Computed values

Q: What does r²SCAN give for FeRh4ZnGa2 (P4/mmm)?
A: The density of states at the Fermi level is 0.15 per eV per atom.

Q: What does r2SCAN with HSE06 band edges give for a chlorine atom occupying an oxygen lattice site in Na5Nd4Si4O16F (I-4) (8g (0.11, 0.38, 0.03))?
A: The emission linewidth at 300 K for hole capture by the -1 charge state is 0.82 eV.

Task: estimate the r2SCAN+rVV10 result for amorphous zinc gallium tin oxide (Zn0.46Ga0.35Sn0.19O1.365) (remark: a learned potential made the glass; this method failed its lab check; its conductivities tend to be low).
Answer: κ_AF at 300 K 0.834 W/m·K and coefficient of thermal diffusivity at 300 K 0.317 mm²/s

Task: estimate the r²SCAN result for Y2Au5Al8Si2 (Cmmm).
Answer: imaginary dielectric function ε_2 (interband only) at 3 eV 14 and imaginary dielectric function ε_2 (interband only) at 5 eV 7.1

As measured, CrSO4·3H2O (Cc) has a volume of 9.34 Å³/atom (diffraction).
Q: What does r2SCAN+U give for CrSO4·3H2O (Cc)?
A: The cell volume per atom is 9.3 Å³ per atom.

Task: estimate the r2SCAN+rVV10 result for CuIn3Se5 (P1).
Answer: lattice thermal conductivity κ_a at 300 K from r2SCAN BTE calculations 3.07 W/m·K, κ_ph(300 K) parallel to b from the Peierls–Boltzmann equation at the r²SCAN level 3.21 W/m·K, κ_L,c(300 K) from DFT (r2SCAN) + phonon BTE 3.59 W/m·K, phonon mean free path at 50% cumulative lattice thermal conductivity at 300 K (BTE, r2SCAN) 80.3 nm, average lattice thermal conductivity κ_L at 300 K without isotope scattering (Boltzmann transport equation, r2SCAN) 3.29 W/m·K and proportion of heat-carrying phonon scattering due to four-phonon interactions in an r2SCAN BTE calculation at 300 K 12.0 %

Q: What does r²SCAN give for MnAu4Zn3 (I4/mmm)?
A: The shear modulus is 24.2 GPa, the Young's modulus is 68.3 GPa, the Poisson ratio (ν) is 0.41, the D_calc is 13.6 g/cm³, the K is 131 GPa and the universal anisotropy index A^U is 9.1.

Q: What does r²SCAN give for the Nb10Si7(0001) surface (P-31m) (terminated by half a layer of Nb2Si, with 3 Si beneath)?
A: The γ_surf is 2.17 J m⁻².

Task: estimate the r2SCAN with HSE06 band edges result for O vacancy in Li3SbO4 (P2/c) (site 4g at 0.26 0.14 0.02, in the growth that favours it most) (remark: further charges may be stable).
Answer: ΔH_f (E_F = E_VBM + E_g/2) 0.94 eV

Q: What does r2SCAN+U give for Na5Cr(PO4)2F2 (P-3)?
A: The electric field gradient (EFG) V_zz at fluorine nuclei is 7.51 ×10²¹ V/m² and the asymmetry parameter of the electric field gradient at F is 0.18.

Task: estimate the r2SCAN+rVV10 result for TiIr2O7 (P2).
Answer: cell volume per atom 11.1 Å³ per atom

Q: What does r²SCAN give for NaSc(BH4)4 (Cmcm)?
A: The electron effective mass m_e* along the a direction is 1.7 m_0, the effective mass of electrons along the crystallographic b axis is 2.1 m_0 and the effective electron mass in the c direction is 2.4 m_0.

Task: estimate the r²SCAN result for LaIrPtIn5 (Imm2).
Answer: per-atom electron population of the occupied Pt(5d) states 9.0, platinum 5d band centre (filled states only, Fermi level at zero) -3.47 eV, per-atom electron population of the occupied In(5s) states 1.0, indium 5s band centre (filled states only, Fermi level at zero) -6.03 eV, per-atom electron population of the occupied In(5p) states 2.0 and indium 5p band centre (filled states only, Fermi level at zero) -3.56 eV

Task: estimate the r2SCAN+rVV10 result for BaRuCl6 (C2/c).
Answer: per-axis rms displacement of Ba atoms from equilibrium at 298 K 0.134 angstrom, per-axis rms displacement of Ru atoms from equilibrium at 298 K 0.126 angstrom and per-axis rms displacement of Cl atoms from equilibrium at 298 K 0.155 angstrom

Task: estimate the r²SCAN result for MnFeSn4 (P4/nbm).
Answer: magnetisation μ_0M computed with the r²SCAN functional 0.00 T

Q: What does r²SCAN give for SrMgZn2O4 (I-42m)?
A: The average electron effective mass is 0.29 m_0.